Simulation summary

Crystal & Space group & System & Theory & Result & expt. \\
\hline
CNNaO & R3m & - & PET-OMAD-S (machine-learned potential) & lowest optical phonon at the zone centre (negative if imaginary) 111.8 cm⁻¹ & - \\
tantalum niobium nitride (Ta2NbN3) & R32 & - & GGA-PBEsol & lowest optical phonon at the zone centre (negative if imaginary) 220.8 cm⁻¹ & - \\
hexagonal close-packed Zr & - & - & EAM (force field) & lowest optical phonon at the zone centre (negative if imaginary) 86.94 cm⁻¹ & - \\
ZrPtGe & F-43m & -2% uniaxial strain along [110] & GGA-PBEsol & lowest optical phonon at the zone centre (negative if imaginary) 175.9 cm⁻¹ & - \\
CGeMo2 & P-6m2 & - & SevenNet-l3i5 (machine-learned potential) & lowest optical phonon at the zone centre (negative if imaginary) 112.4 cm⁻¹ & - \\
lanthanum indium germanide (LaInGe) & P63/mmc & - & PET-OMAD-S (machine-learned potential) & lowest optical phonon at the zone centre (negative if imaginary) -60.98 cm⁻¹ & - \\
AlB2-type ZrB2 & P6/mmm & -0.8% biaxial strain in the (11-20) plane & PET-OMat-S (machine-learned potential) & lowest optical phonon at the zone centre (negative if imaginary) 455.1 cm⁻¹ & - \\
titanium niobium nitride (TiNbN) & P3m1 & - & PET-OMat-S (machine-learned potential) & lowest optical phonon at the zone centre (negative if imaginary) 162.1 cm⁻¹ & - \\
rock-salt BaSe & - & uniaxial strain ε = -1.5% along [110] & GGA-PBEsol & lowest optical phonon at the zone centre (negative if imaginary) 106.0 cm⁻¹; mean lattice thermal conductivity at 300 K 8.461 W/(m K); mean lattice thermal conductivity at 300 K with a single isotope of each element 8.686 W/(m K) & - \\
fluorite-type H2La & Fm-3m & +1% (001) biaxial strain & GGA-PBE & lowest optical phonon at the zone centre (negative if imaginary) 788.8 cm⁻¹ & - \\
C4Hf6N3Zr & R3m & - & PET-OMat-S (machine-learned potential) & lowest optical phonon at the zone centre (negative if imaginary) 59.45 cm⁻¹ & - \\
hexagonal close-packed Ru & - & at 9 GPa & EAM (force field) & lowest optical phonon at the zone centre (negative if imaginary) 145.6 cm⁻¹ & - \\
tetragonal Pt2Si & - & biaxially strained by +3% in the (001) plane, cell otherwise fixed & GGA-PBEsol & lowest optical phonon at the zone centre (negative if imaginary) 126.3 cm⁻¹; resistivity from phonons at 300 K (in the basal plane) 6.313 μΩ cm; resistivity from phonons at 300 K (along c) 5.126 μΩ cm; electron-phonon coupling constant λ 0.326; electrons' mean free path at 300 K 28.14 nm & Pt2Si (I4/mmm): resistivity 35.2 μΩ cm (film, 295 K, four-point probe) \\
intermetallic Mo6CoPt & Pm-3 & - & MACE-MPA-0 (machine-learned potential) & lowest optical phonon at the zone centre (negative if imaginary) 61.05 cm⁻¹ & - \\
AlB2-type B2Nb & - & biaxially strained by +2% in the (11-20) plane, cell otherwise fixed & CHGNet 0.3.0 (machine-learned potential) & lowest optical phonon at the zone centre (negative if imaginary) -217.9 cm⁻¹ & - \\
ordered Mg0.5Cd0.5S & P3m1 & - & GGA-PBEsol & lowest optical phonon at the zone centre (negative if imaginary) 59.70 cm⁻¹; mean lattice thermal conductivity at 300 K 12.21 W/(m K); lattice thermal conductivity across the c axis at 300 K 13.44 W/(m K); lattice thermal conductivity along the c axis at 300 K 9.741 W/(m K); mean lattice thermal conductivity at 300 K with a single isotope of each element 12.61 W/(m K) & - \\